Compound & Symmetry & Case & Theory & Remark & Result & experiment \\
\hline
Rb$_{14}$Cu$_{30}$Au$_{15}$ & P4/mmm, tetragonal & wavelength: 633, thickness: 10 & r2SCAN, for the best-conducting or the mean polarisation & above a zero of ε1 at 1.67 eV that is too damped to count & lowest plasmon energy for the most conductive or the average polarisation 6.63 eV & - \\
BaFe$_2$(SeO$_3$)$_4$ & P2/c, monoclinic & (001) face, O (out of SeO) termination above half a layer of Ba, Se (out of SeO) and O & r2SCAN+U & - & specific surface energy 0.60 J/m² & - \\
CdMg2S2Se & Cm & - & GGA-PBEsol & - & directionally averaged hole effective mass (harmonic mean) 0.414 m_0; polycrystalline shear modulus in the Voigt-Reuss-Hill approximation 16.36 GPa; Young's modulus E in the Hill approximation 44.64 GPa; Poisson's ratio from the Hill-averaged bulk and shear moduli 0.365; longitudinal sound velocity v$_l$ (polycrystalline) 4.717 km/s; S-wave velocity of the polycrystalline material 2.177 km/s & - \\
MoCo$_2$B$_4$ & Immm, orthorhombic & - & LDA & - & average volume per atom 7.9 Å³ per atom & volume = 8.34 Å³/atom (diffraction) \\
HfO2 & Pca21 & La on Hf's site next to Ta on Hf's site & HSE & - & binding energy of the complex ($\mathrm{La_{Hf}}^{0}$ + $\mathrm{Ta_{Hf}}^{+}$ → ($\mathrm{La_{Hf}}$-$\mathrm{Ta_{Hf}}$)$^{+}$, energy cost of separating the pair) 0.15 eV; binding energy of the complex ($\mathrm{La_{Hf}}^{-}$ + $\mathrm{Ta_{Hf}}^{+}$ → ($\mathrm{La_{Hf}}$-$\mathrm{Ta_{Hf}}$)$^{0}$, energy cost of separating the pair) 0.32 eV; binding energy of the complex ($\mathrm{La_{Hf}}^{-}$ + $\mathrm{Ta_{Hf}}^{0}$ → ($\mathrm{La_{Hf}}$-$\mathrm{Ta_{Hf}}$)$^{-}$, energy cost of separating the pair) 0.18 eV; binding energy of the complex ($\mathrm{La_{Hf}}^{-}$ + $\mathrm{Ta_{Hf}}^{2-}$ → ($\mathrm{La_{Hf}}$-$\mathrm{Ta_{Hf}}$)$^{3-}$, energy cost of separating the pair) 0.22 eV & - \\
ThNBr & P4/nmm, tetragonal & -1.5% biaxial strain in the (001) plane & PET-OMat-S (machine-learned potential) & - & lowest zone-centre optic mode frequency (negative when imaginary) 64.97 cm-1 & - \\
orthorhombic CsS (010)/tetragonal MgH$_2$ (101) junction, lattice match 2 & - & - & r2SCAN+rVV10 & - & work of separation 0.393 J/m²; minimum distance across the interface d$_{min}$ 2.62 Å; interface dipole -1.23 eV & - \\
Sr$_6$CrN$_5$ & P6$_3$/mcm, hexagonal & - & r²SCAN & The state that began with all its spins parallel has moments of quite other sizes, and lies 158 meV per spin above this order in r2SCAN, which is far more than in the model. So its spins don't follow the model, and none of these values can be relied on & site-averaged Cr spin moment (incl. induced contributions) 1.01 Bohr magnetons & - \\
Rh$_4$Zn$_2$AlSn & P4/mmm, tetragonal & (101) face, half a layer of Rh termination above AlSn, 2 Rh and 2 Zn & r²SCAN & - & WF 4.64 eV & - \\
Ca$_2$SiO$_4$ & P2$_1$/m, monoclinic & - & r²SCAN & - & theoretical density 3.124 g/cm³; mean nearest-neighbor separation 1.820 Å; unit cell dimension a 5.307 Å; unit-cell edge length b 6.992 Å; lattice parameter c 5.474 Å; β (conventional cell) 115.6 ° & Ca2SiO4 (form I, monoclinic, P21/c): density = 3.27 g/cm³ \\
orthorhombic LaBO$_3$ & - & - & r²SCAN & - & rms displacement of O along the a axis at 298 K 0.101 Å; root mean square displacement (RMSD) of O along the crystallographic b axis at 298 K 0.085 Å; √⟨u_c²⟩ of O at 298 K 0.087 Å & - \\
Cs2AgBiCl6 double perovskite & Fm-3m & - & r2SCANh & - & unit cell dimension a 10.812 Å & a = 10.793 Å (cubic double perovskite, single crystal, 298 K, single-crystal X-ray diffraction) \\
La3AgSiS7 & P63 & holes & HSE06 + spin-orbit coupling & - & Seebeck coefficient S at T = 300 K and doping concentration 1e+18 cm⁻³ 585 μV/K; Seebeck coefficient S at T = 300 K and doping concentration 1e+19 cm⁻³ 389 μV/K; Seebeck coefficient S at T = 300 K and doping concentration 1e+20 cm⁻³ 214 μV/K; Seebeck coefficient S at T = 300 K and doping concentration 1e+21 cm⁻³ 77 μV/K & - \\
RbAuInCl$_6$ & C2, monoclinic & - & HSE & - & theoretical E$_{gap}$ 1.75 eV & - \\
KBaHgSb & F-43m & - & vdW-DF3-opt2 & - & second-order elastic constant C$_{44}$ 18.57 GPa; Poisson's ratio from the Hill-averaged bulk and shear moduli 0.243; longitudinal sound velocity v$_l$ (polycrystalline) 2.836 km/s; S-wave velocity of the polycrystalline material 1.653 km/s; Θ$_D$ (elastic) 167.3 K & - \\
Cr6US8 & R-3 & - & r²SCAN & - & shortest Cr–S distance 2.34 Å; shortest U–S distance 2.82 Å & - \\
SrMgF$_4$ & Cmc2$_1$, orthorhombic & H interstitial & HSE & - & transition level (+/-) above E$_v$ 6.39 eV; transition level (+/-) below E$_c$ 2.74 eV & - \\
Te$_2$As$_2$S & R-3m, rhombohedral & sheet, 1 layer & HSE06+D3 & - & cleaving energy 0.26 J/m² & - \\
CaRh$_4$Si$_2$ & P4$_2$/mnm, tetragonal & - & r²SCAN & - & ε$_2$ at 3 eV excluding the intraband (Drude) term 13; ε$_2$ at 5 eV excluding the intraband (Drude) term 5.0 & - \\
Ba$_3$ZnNb$_2$O$_9$ & P-3m1, trigonal & - & r²SCAN & - & static k value 52.1 & Ba(Zn0.3333Nb0.6667)O3 (alloy): static permittivity = 41 (ceramic, microwave frequency) \\
TiAuGaAl & Pmmm, orthorhombic & - & r²SCAN & - & shear modulus of elasticity 62.6 GPa; elastic modulus 163 GPa; Poisson's ratio 0.30; theoretical density 8.99 g/cm³; bulk modulus B 134 GPa; universal anisotropy factor A$_U$ 0.13 & - \\
EuClF & P4/nmm, tetragonal & - & r2SCAN + spin-orbit coupling & - & net spin magnetization 1.40 T & - \\
LaTaIr & P4/nmm, tetragonal & - & r²SCAN & - & ε$_2$ at 3 eV excluding the intraband (Drude) term 15; ε$_2$ at 5 eV excluding the intraband (Drude) term 12 & - \\
Mg$_2$CdSnCl$_8$ & P2/m, monoclinic & - & r2SCAN+rVV10 shifted to the HSE06 gap & - & index of refraction at 42° to the a-axis for a wavelength of 589 nm 1.94; refractive index n for 589 nm light polarised at 42° to the c axis 1.96; n$_b$(589 nm) 1.97 & - \\